Calculated properties

formula  space group  method  remark  enthalpy of formation [eV/atom]  measured
hafnium iridium indium boride (Hf2Ir5InB2)  #127  r²SCAN  -  -0.74  -
Cu2Pd3Se8  C2/m  r²SCAN  -  -0.17  -
perovskite sodium metaantimonate  -  r²SCAN  -  -1.74  -
Ta2CoAl4  Cm  r²SCAN+rVV10  doubtful: it includes the strain energy of another functional's geometry  -0.21  -
potassium scandium hydride (K2ScH5)  #123  BLYP  doubtful: it includes the strain energy of another functional's geometry  -0.32  -
calcium nickel oxide (CaNiO2)  #227  r²SCAN+U  -  -2.20  -
ScGaS3  P21/m  r²SCAN+D3(BJ)  -  -1.55  -
Li3Fe2TiO6  P-1  r²SCAN+U  -  -2.28  -
Pt-Zn-Ga compound Pt2ZnGa3  #26  r²SCAN  -  -0.55  -
Mg4CuSe5  Immm  r²SCAN  -  -1.13  -
YSc2AuC  P4/mmm  r²SCAN  -  -0.67  -
BeIn2GeN4  #82  r²SCAN+rVV10  -  -0.42  -
La2NSe  #166  r²SCAN  -  -1.88  -
lead arsenide (PbAs)  #12  r²SCAN  doubtful: it includes the strain energy of another functional's geometry  -0.03  -
Cu2MgSiTe4  I-42m  r²SCAN+rVV10  -  -0.32  -
magnesium mercury telluride (MgHgTe2)  #115  r²SCAN+rVV10  -  -0.58  -
W2SSe3  #164  rVV10  -  -0.31  -
Y-Nb-Fe compound YNbFe4  #216  r²SCAN  -  0.05  -
thallium lanthanum promethium sulfide (Tl2LaPmS4)  #10  r²SCAN+rVV10  -  -1.71  -
BaSrFe4P2As2  #38  TPSS  doubtful: it includes the strain energy of another functional's geometry  -0.65  -
lithium lanthanum bismuth oxide (LiLa2BiO6)  #14  HSE06  -  -2.40  -
C7H3Cl2N  #12  r²SCAN+rVV10  -  0.04  -
Cs2Sn2Br5I  Amm2  r²SCAN  -  -1.42  -
Li3MnV(P2O7)2  #1  r²SCAN+U  -  -2.56  -
potassium manganese sulfide (KMnS2)  #12  r²SCAN  -  -1.07  -
A15 triniobium aluminide  -  r²SCAN0  -  -0.29  formation enthalpy -77 kJ/mol (powder, 298 K, Knudsen effusion vapour pressure)
Al8AsP7  #10  r²SCAN  -  -0.69  -
PbHgBr2I2  #12  vdW-DF3-opt2  -  -0.82  -
Zr6CN2  #162  r²SCAN  -  -1.13  -
Y-Sc-Co-Ga compound YScCo2Ga  #44  r²SCAN  -  -0.33  -
caesium nitrite  #8  PBEsol  -  -1.03  CsNO2 (Pm-3m): formation enthalpy -85 kcal/mol (298 K)
TaNbGe2As6  #166  r²SCAN+rVV10  -  -0.10  -